Al₃GaO₆ in R3̄, (112̄0) surface, 9.7 Å thick layer
functional: PBE+D3(BJ)
calculated minimum direct band gap: 3.102 eV
measured: Al3GaO6 (alloy, R-3c): band gap 7.88 eV (film, XPS energy-loss onset)

LaI3 in Fm-3m
functional: DFT (LDA)
calculated minimum direct band gap: 1.532 eV

CsAu in Pm-3m, +1.2% biaxial strain in the (110) plane
functional: HSE06@PBE
calculated minimum direct band gap: 1.517 eV

zinc-blende AlAs in F-43m, -1.5% uniaxial strain along [110]
functional: GW (G0W0@PBE)
calculated minimum direct band gap: 2.671 eV
measured: unstrained AlAs (F-43m): smallest direct gap 3.1 eV

WSeTe, sheet, two layers, turned 180°, Se over Te
functional: rev-vdW-DF2
calculated minimum direct band gap: 0.831 eV

Ca₂BaPAs in P4mm
functional: DFT-PBEsol
calculated minimum direct band gap: 1.748 eV

GaInN₂, (112̄0)-oriented film, thickness: approx. 8 Å, indexing: ordered cell
functional: HSE06@PBE
calculated minimum direct band gap: 1.678 eV

Cd₄SSeTe₂ in Cm
functional: HSE06@PBE
calculated minimum direct band gap: 0.830 eV

SiGe in P6̄m2
functional: DFT-r2SCAN
calculated minimum direct band gap: 0.818 eV

HfSiC₂ in R3m, +2% uniaxial deformation along [0001], cell otherwise fixed
functional: DFT-r2SCAN
calculated minimum direct band gap: 1.547 eV

HgZnS2 in P63mc
functional: HSE06@PBE
calculated minimum direct band gap: 1.470 eV

spinel ZnGa2O4 in Fd-3m
functional: LAK
calculated minimum direct band gap: 3.622 eV